Calculated properties

[r2SCAN+rVV10] CaAgBi (P6_3/mmc): fraction of incident sunlight absorbed by an opaque specimen = 51 %, visible transmittance T_vis at a film thickness of 10 nm = 12 %, spectral width of the indefinite-permittivity range = 0.00 eV, mean imaginary part of the interband dielectric function from 800 to 2500 nm = 7.0
[r²SCAN] BaLa4Ti4O15 (P3c1): shear modulus = 75.0 GPa, modulus of elasticity = 193 GPa, transverse contraction ratio = 0.29, mass per unit volume = 6.14 g/cc, modulus of hydrostatic compression = 149 GPa, universal anisotropic index = 0.47
[HISS] TaVNi6 (Cmmm), +3% uniaxial strain along [100], other dimensions held: DOS within ~0.2 eV of EF = 0.295 states/eV per atom, strain energy per atom = 12.20 meV per atom, axial stress under uniaxial loading (tensile positive) = 11.36 GPa
[r²SCAN] RuSbAs (Pmn2_1): ω_max = 299 cm-1, maximum longitudinal phonon frequency at the Gamma point = 298 cm-1, mean phonon frequency = 184 cm-1, θD (from mean phonon frequency) = 353 K, maximum phonon gap = 0 cm-1, energy of zero-point lattice vibrations = 34.2 meV per atom
[r²SCAN] W9Si (P4_2/mmc): calculated bandgap = 0.00 eV
[r²SCAN] Ba2CaAg2 (P4/mbm): atomic volume = 36.8 Å^3/atom
[r2SCAN+rVV10] Y2Ru (I4/mmm) (remark: metallic, and in good metals electrons carry most of the heat): B/G ratio = 2.07, vl = 4.14 km s⁻¹, speed of sound (transverse waves) = 2.24 km s⁻¹, Debye-averaged speed of sound = 2.50 km s⁻¹, Debye temperature TD = 255 K, minimum lattice thermal conductivity κ_min = 0.56 W/m·K
[r²SCAN] Sn3GeO8 (Immm): pressure coefficient of the highest-frequency mode = 6.1 cm-1/GPa, Grüneisen constant of the highest-frequency vibration = 1.58, lowest mode gamma of vibrations at 50 cm-1 or higher = -5.4, B0 = 208 GPa
[r2SCAN+rVV10] Na3TlCe2Se6 (C2/m): average Bader charge of Na = 0.86 e, average Bader charge of Tl = 0.75 e, average Bader charge of Ce = 1.84 e, average Bader charge of Se = -1.17 e
[r²SCAN] Ag2O(SO4) (C2/m): zz component of the S electric-field-gradient tensor in its principal axis system = 2.61 ×10²¹ V/m², ηQ(S) = 0.91, S quadrupolar coupling constant CQ (absolute value) = 4.38 MHz, highest nuclear quadrupole resonance frequency of sulfur = 2.48 MHz
[r2SCANh] In7Ga24AlN32 (P-43m): mass per unit volume = 6.33 g/cc, E_compound − E_competing phases = 53 meV per atom
[r2SCAN+U] NaTl2NpBr6 (P2_1/c): mean Bader atomic volume of sodium = 9.8 Å^3, mean Bader atomic volume of thallium = 33.1 Å^3, mean Bader atomic volume of neptunium = 22.0 Å^3, mean Bader atomic volume of bromine = 41.1 Å^3
[HSE] cubic InP (100) covered by cubic CdS (100), lattice match 2: barrier height for holes going from CdS to InP = -0.63 eV; vs observed: the interface of InP with CdS: valence band offset = 0.77 eV (InP's edge is the higher, (110) face, crystalline CdS on InP(110), photoemission)
[r²SCAN] ZnGeAs2 (Ama2): atomic volume = 22.7 Å^3/atom; vs observed: ZnGeAs2 (I-42d): volume = 22.40 Å³/atom (diffraction)
[HSE] Mg5Sb (Cmmm), (100) surface, 4.4 Å film (remark: doubtful: it includes the strain energy of another functional's geometry): surface formation energy = 0.65 J/m^2
[r²SCAN] Ti3IrO (I4/mcm): mass per unit volume = 8.70 g/cc, E_compound − E_competing phases = 6 meV per atom, cohesive energy of the solid = 6.40 eV per atom, N(EF) = 0.54 per eV per atom
[r2SCAN0] LiCaAlF6 (LiCAF): single-crystal elastic constant C33 = 117 GPa, single-crystal elastic constant C44 = 55.9 GPa, single-crystal elastic constant C66 = 40.7 GPa
[r2SCAN+rVV10] HgReO4 (P2_1/c): number of electrons in occupied 5d states per Hg atom = 9.9, centre of gravity of the occupied Hg 5d states with respect to the top of the valence band = -4.61 eV, number of electrons in occupied 5d states per Re atom = 3.9, centre of gravity of the occupied Re 5d states with respect to the top of the valence band = -4.96 eV, number of electrons in occupied 2p states per O atom = 4.7, centre of gravity of the occupied O 2p states with respect to the top of the valence band = -2.86 eV
[r²SCAN] Ag2Se (I4/m): atomic volume = 28.0 Å^3/atom; vs observed: Ag2Se (P212121): volume = 19.86 Å³/atom (290 K, diffraction)
[PET-MAD-S 1.6+D3(BJ) (machine-learned potential)] half-Heusler ScRhTe, +0.75% biaxial strain in the (001) plane: strain energy per atom = 1.297 meV per atom, mean biaxial stress (tension positive) = 1.347 GPa
[r²SCAN] Y2VO4(AsO4) (I-4m2) (remark: signs depend on the cell's orientation): nonlinear optical coefficient d31 = 1.04 pm/V
[r²SCAN] YSc2InN4 (I4/mmm): atomic volume = 12.7 Å^3/atom
[r2SCAN+rVV10 shifted to the HSE06 gap] BaAgPoF (P4/nmm): calculated offset of the absorption onset above the band gap = 0.04 eV, energy at which direct absorption first reaches 10 per micrometre = 2.80 eV, absorption coefficient at 589 nm from direct transitions = 3.3 per μm, ideal PCE at 0.5 μm absorber thickness (direct transitions only) = 26.9 %
[r2SCAN+rVV10] K3La2CeSe6 (C2/m): E above hull = 0.0 meV per atom, cohesive energy of the solid = 4.72 eV per atom, mass per unit volume = 4.42 g/cc
[r²SCAN] Na2VO2(PO4) (P2_1/c): electron effective mass along b = 19 m_0, electron effective mass me* at 6° from c = 40 m_0
[HSE] Cd3ZnSe4 (P-43m), vacant zinc site (remark: further charges may be stable): trap level Et − Ev (2+/0) = 0.52 eV, trap depth Ec − Et (2+/0) = 1.18 eV, trap level Et − Ev (0/2−) = 0.68 eV, trap depth Ec − Et (0/2−) = 1.02 eV
[r2SCAN+rVV10] Ge5AsTe4 (I4/mmm): occupied As 4p band center relative to the Fermi level = -2.89 eV, number of electrons in occupied 5s states per Te atom = 1.8, occupied Te 5s band center relative to the Fermi level = -11.43 eV, number of electrons in occupied 5p states per Te atom = 4.1, occupied Te 5p band center relative to the Fermi level = -3.19 eV
[r2SCAN+rVV10 with HSE06 band edges] orthorhombic SiSe2 (010) covered by β-YSF (10-10): barrier height for holes going from YSF to SiSe2 = -0.93 eV, barrier height for electrons going from SiSe2 to YSF = -0.05 eV
[r2SCAN+rVV10] amorphous 56SiO2·34.1CaO·9.9P2O5 (remark: a learned potential made the glass): mean Z*_Ca = 2.37 e, mean Z*_O = -1.66 e, mean Z*_P = 3.31 e, mean Z*_Si = 3.18 e
[r²SCAN] K5TlMo4O16 (P2/m): E above hull = 0.0 meV per atom, cohesive energy of the solid = 4.98 eV per atom, mass per unit volume = 4.06 g/cc, formation energy per atom including spin-orbit coupling = -2.121 eV per atom
[HSE] LiCuAl2S4 (Pc): calculated bandgap = 3.97 eV
[r²SCAN] VMnP (Pnma): number of electrons in occupied 3d states per V atom = 4.1, occupied V 3d band center relative to the Fermi level = -2.35 eV, number of electrons in occupied 3d states per Mn atom = 5.9, occupied Mn 3d band center relative to the Fermi level = -2.53 eV, number of electrons in occupied 3p states per P atom = 3.8, occupied P 3p band center relative to the Fermi level = -5.48 eV